Computed values

vacancy-ordered double perovskite cesium hexachlorostannate(IV) (space group Fm-3m, cubic) by r²SCAN+rVV10 with independent particles and HSE06's gap, at long wavelengths => long-wavelength birefringence in the independent-particle approximation 0.000, static refractive index in the independent-particle approximation 1.75; vs lab value: refractive index = 1.672 (powder, at 589 nm, grain immersion in white light)
P4S3 (space group R3m) by r²SCAN+rVV10 with independent particles and HSE06's gap, at long wavelengths => long-wavelength birefringence in the independent-particle approximation 0.231, static refractive index in the independent-particle approximation 2.42
gallium(II) oxide (space group Pbca, orthorhombic) by r²SCAN+rVV10 with independent particles and HSE06's gap, at long wavelengths => long-wavelength birefringence in the independent-particle approximation 0.119, static refractive index in the independent-particle approximation 1.99
mercury(II) orthoborate (space group R-3c, rhombohedral) by r²SCAN with independent particles and HSE06's gap, at long wavelengths => long-wavelength birefringence in the independent-particle approximation 0.256, static refractive index in the independent-particle approximation 1.95
potassium monoxide (space group P4<sub>2</sub>/mnm, tetragonal) by r²SCAN with independent particles and HSE06's gap, at long wavelengths => long-wavelength birefringence in the independent-particle approximation 0.087, static refractive index in the independent-particle approximation 1.70
Br<sub>4</sub>ClCs (space group Cmcm, orthorhombic) by r²SCAN+rVV10 with independent particles and HSE06's gap, at long wavelengths => long-wavelength birefringence in the independent-particle approximation 0.720, static refractive index in the independent-particle approximation 2.05
BaLiP (space group P4/nmm, tetragonal) by r²SCAN+rVV10 with independent particles and HSE06's gap, at long wavelengths => long-wavelength birefringence in the independent-particle approximation 0.273, static refractive index in the independent-particle approximation 2.94
AgS<sub>2</sub>Y (space group I4<sub>1</sub>md, tetragonal) by r²SCAN with independent particles and HSE06's gap, at long wavelengths => long-wavelength birefringence in the independent-particle approximation 0.091, static refractive index in the independent-particle approximation 2.55
CaI<sub>2</sub>Li<sub>2</sub>Te (space group I4/mmm, tetragonal) by r²SCAN+rVV10 with independent particles and HSE06's gap, at long wavelengths => long-wavelength birefringence in the independent-particle approximation 0.049, static refractive index in the independent-particle approximation 2.13
Ag<sub>2</sub>Al<sub>12</sub>O<sub>24</sub>Sr<sub>7</sub> (space group R3m, rhombohedral) by r²SCAN with independent particles and HSE06's gap, at long wavelengths => long-wavelength birefringence in the independent-particle approximation 0.026, static refractive index in the independent-particle approximation 1.75
cubic barium tin oxide (space group Pm-3m, cubic) by r²SCAN with independent particles and G0W0's gap, at long wavelengths => long-wavelength birefringence in the independent-particle approximation 0.000, static refractive index in the independent-particle approximation 1.97; vs lab value: refractive index = 2.35 (cubic perovskite, single crystal, at 355 nm)
O<sub>5</sub>Sb<sub>2</sub>Ti (space group Pbcn, orthorhombic) by r²SCAN with independent particles and HSE06's gap, at long wavelengths => long-wavelength birefringence in the independent-particle approximation 0.027, static refractive index in the independent-particle approximation 2.41
SrAl2Se4 (space group I422) by r²SCAN with independent particles and G0W0's gap, at long wavelengths => long-wavelength birefringence in the independent-particle approximation 0.089, static refractive index in the independent-particle approximation 2.18
Br<sub>2</sub>Cl<sub>2</sub>Se (space group P2/c, monoclinic) by r²SCAN+rVV10 with independent particles and HSE06's gap, at long wavelengths => long-wavelength birefringence in the independent-particle approximation 0.405, static refractive index in the independent-particle approximation 2.47
As<sub>2</sub>CaO<sub>8</sub>Sn (space group C2/m, monoclinic) by r²SCAN with independent particles and HSE06's gap, at long wavelengths => long-wavelength birefringence in the independent-particle approximation 0.058, static refractive index in the independent-particle approximation 1.75
β-diindium triselenide by r²SCAN+rVV10 with independent particles and r²SCAN+rVV10's gap, at long wavelengths => long-wavelength birefringence in the independent-particle approximation 0.257, static refractive index in the independent-particle approximation 3.33